DFT results

SrTiO3 [Imma], (011) surface, ending in SrO (out of SrO2) over O, from the bulk band edges | r2SCAN | surface ionization potential (IP) 5.1 eV; vs experimental value: SrTiO3 (cubic perovskite, Pm-3m): surface ionisation energy = 7.5 eV ((001) face, photoelectron spectroscopy)